crystal & symmetry & system & functional & result & measured \\
\hline
Ge2Mg2S3Te & Cm & - & HSE06 & lattice constant a 13.35 Å; b lattice parameter 3.846 Å; cell parameter along the c axis 6.778 Å; volumetric mass density 4.015 g/cm³; mean nearest-neighbour distance 2.510 Å; β angle of the conventional unit cell 97.05 ° & - \\
NiK2H4 & No. 139 & - & HSE06 & lattice constant a 5.754 Å; cell parameter along the c axis 7.405 Å; volumetric mass density 1.909 g/cm³; mean nearest-neighbour distance 1.894 Å; shortest Ni–neighbor distance in the first coordination shell 1.534 Å; maximum distance from Ni to its first-shell neighbors 1.534 Å & - \\
Sn2HfS4Se2 & No. 12 & - & HSE06+D3 & lattice constant a 19.16 Å; b lattice parameter 3.685 Å; cell parameter along the c axis 6.203 Å; volumetric mass density 5.327 g/cm³; mean nearest-neighbour distance 2.583 Å; β angle of the conventional unit cell 91.42 ° & - \\
AlIn2BAs4 & No. 38 & at p = 2 GPa & r2SCAN & lattice constant a 3.949 Å; b lattice parameter 7.910 Å; cell parameter along the c axis 11.47 Å; volumetric mass density 5.255 g/cm³; mean nearest-neighbour distance 2.313 Å; shortest B–neighbor distance in the first coordination shell 2.133 Å & - \\
γ-CuCl & - & - & RPBE & lattice constant a 5.542 Å & a = 5.41 Å (cF8) \\
Pt2SnS4Se2 & No. 156 & (0001)-plane biaxial strain: +1.5% & HSE06+D3 & lattice constant a 3.673 Å; cell parameter along the c axis 16.28 Å; volumetric mass density 6.942 g/cm³; mean nearest-neighbour distance 2.480 Å; shortest Sn–neighbor distance in the first coordination shell 2.566 Å; maximum distance from Sn to its first-shell neighbors 2.660 Å & - \\
PdTi5 & No. 65 & vanadium incorporated on the Ti sublattice (site 2 of 3), substituted fraction x = 1/20 & r2SCAN & lattice constant a 4.416 Å; b lattice parameter 13.76 Å; cell parameter along the c axis 3.220 Å; average of the 14 shortest interatomic distances from the doping site 2.915 Å; volumetric strain based on volume per atom -0.986 % & - \\
Mo2FeBi3O12 & No. 15 & - & HSEsol & lattice constant a 16.781 Å; b lattice parameter 11.531 Å; cell parameter along the c axis 5.233 Å; beta 107.47 ° & - \\
Heusler MnCo2Si & No. 225 & - & revTPSS & lattice constant a 5.562 Å & a = 5.67 Å (L21) \\
Ga2CdSe2Te2 & No. 5 & - & r2SCAN & lattice constant a 8.396 Å; b lattice parameter 11.26 Å; cell parameter along the c axis 5.983 Å; volumetric mass density 5.354 g/cm³; mean nearest-neighbour distance 2.526 Å; β angle of the conventional unit cell 133.1 ° & - \\
BiLa2SbTe2 & No. 115 & - & r2SCAN & lattice constant a 4.461 Å; cell parameter along the c axis 9.739 Å & - \\
AuLaSb2 & No. 129 & - & r2SCAN & lattice constant a 4.451 Å; cell parameter along the c axis 10.702 Å & a = 4.436, c = 10.432 Å (diffraction) \\
ordered Nb0.5Ta1.5C & No. 12 & (001)-plane biaxial strain: +3% & r2SCAN & lattice constant a 10.20 Å; b lattice parameter 6.427 Å; cell parameter along the c axis 7.289 Å; volumetric mass density 12.62 g/cm³; mean nearest-neighbour distance 2.182 Å; shortest Nb–neighbor distance in the first coordination shell 2.185 Å & - \\
SnIn2PtO6 & No. 146 & - & r2SCAN & lattice constant a 5.506 Å; cell parameter along the c axis 14.59 Å; volumetric mass density 8.313 g/cm³; mean nearest-neighbour distance 2.121 Å & - \\
Zn2AuY4Mg & No. 166 & - & r2SCAN & lattice constant a 5.123 Å; cell parameter along the c axis 25.14 Å & - \\
ordered In0.2Al0.8P0.2Sb0.8 & No. 82 & - & HSE06 & lattice constant a 9.617 Å; cell parameter along the c axis 6.093 Å; volumetric mass density 4.366 g/cm³; mean nearest-neighbour distance 2.550 Å & - \\
Nb5Si3 & No. 140 & (110)-plane biaxial strain: -1.2% & r2SCAN & lattice constant a 6.573 Å; cell parameter along the c axis 11.74 Å; volumetric mass density 7.189 g/cm³; mean nearest-neighbour distance 2.551 Å; shortest Nb–neighbor distance in the first coordination shell 2.569 Å; maximum distance from Nb to its first-shell neighbors 3.227 Å & unstrained Nb5Si3 (α, I4/mcm): density = 7.13 g/cm³ (X-ray); unstrained Nb5Si3 (α, tetragonal, I4/mcm): a = 6.57 Å \\
KSbI4 & No. 12 & (100)-plane biaxial strain: -0.75% & HSE06+D3 & lattice constant a 14.14 Å; b lattice parameter 4.429 Å; cell parameter along the c axis 8.640 Å; volumetric mass density 4.213 g/cm³; mean nearest-neighbour distance 3.094 Å; shortest I–neighbor distance in the first coordination shell 2.994 Å & - \\
YSeCl & Pmmn & - & r2SCAN+D3(BJ) & lattice constant a 4.041 Å; b lattice parameter 5.607 Å; cell parameter along the c axis 7.551 Å; volumetric mass density 3.947 g/cm³; mean nearest-neighbour distance 2.714 Å & - \\
chalcopyrite ZnSiAs2 & - & - & RPBE & lattice constant a 5.727 Å; cell parameter along the c axis 11.135 Å & a = 5.61, c = 10.88 Å (chalcopyrite, 298 K) \\
Ni2LaBaAs2 & No. 164 & - & r2SCAN & lattice constant a 4.147 Å; cell parameter along the c axis 8.959 Å; volumetric mass density 6.764 g/cm³; mean nearest-neighbour distance 2.686 Å; minimum distance between any two atoms 2.394 Å & - \\
Au2Pt2Mo & No. 164 & +2% uniaxial deformation along [1-100] & r2SCAN & lattice constant a 2.844 Å; cell parameter along the c axis 11.82 Å; volumetric mass density 17.94 g/cm³; mean nearest-neighbour distance 2.741 Å; shortest Au–neighbor distance in the first coordination shell 2.776 Å; maximum distance from Au to its first-shell neighbors 3.031 Å & - \\
MgSeO4 & No. 82 & - & HSE06 & lattice constant a 5.428 Å; cell parameter along the c axis 7.840 Å; volumetric mass density 2.405 g/cm³; mean nearest-neighbour distance 1.682 Å & - \\
Sn2Cu3Ag3 & No. 160 & at p = 3 GPa & r2SCAN & lattice constant a 4.495 Å; cell parameter along the c axis 22.08 Å; volumetric mass density 9.693 g/cm³; mean nearest-neighbour distance 2.701 Å; shortest Ag–neighbor distance in the first coordination shell 2.651 Å; maximum distance from Ag to its first-shell neighbors 3.304 Å & - \\